DFT results

When Mn2GeTaSe6 (P312) is calculated with r²SCAN+rVV10, the V/N is 25 A^3/atom. We ran HSE06 hybrid DFT on Tm₆RuO₁₂ (R-3, no. 148) (remark: 4f levels left out) and found that its calculated band gap is 0.9 eV. When X1-gadolinium orthosilicate is calculated with HISS, the calculated maximum bandgap in the neighbourhood of the Fermi energy is 7.176 eV, the calculated energy gap between occupied and unoccupied states is 7.176 eV and the maximum atom-resolved spin moment is 6.876 μ_B. In the lab, Gd2SiO5 (P21/c) shows a band gap of 5.95 eV. When Pu(SO₄)(TeO₃) (P2₁/c, no. 14) is calculated with r²SCAN+rVV10 shifted to the HSE06 gap, the photon energy hν at the 1 per micron onset of direct absorption is 3.18 eV, the calculated absorption edge offset above E_g is 0.07 eV, the photon energy hν at the 10 per micron onset of direct absorption is 4.61 eV, the 589 nm absorption coefficient due to k-conserving transitions is 0.00 per μm and the ideal solar cell efficiency η (thickness L = 0.5 μm, direct absorption) is 2.9 %. We ran r²SCAN+rVV10 on LaGd₃ (P6₃/mmc, no. 194) and found that its compression modulus is 34 GPa. When Ag5In (R32) is calculated with r²SCAN+D3(BJ), the ΔH_f is 0.0 eV per atom. We ran r²SCAN+U on Mg₇FeSi₄O₁₆ (P-1, no. 2) and found that its B/G ratio is 1.66, its compressional wave velocity is 8.40 km s⁻¹, its transverse wave speed c_T is 4.85 km s⁻¹, its average elastic wave velocity v_m is 5.39 km s⁻¹, its Θ_D is 734 K and its minimum phonon thermal conductivity is 2.1 W/mK. When NaLiIrF₆ (P-31c, no. 163) is calculated with HSE06 hybrid DFT, the magnitude of the largest Ir magnetic moment within atomic spheres is 0.55 μ_B.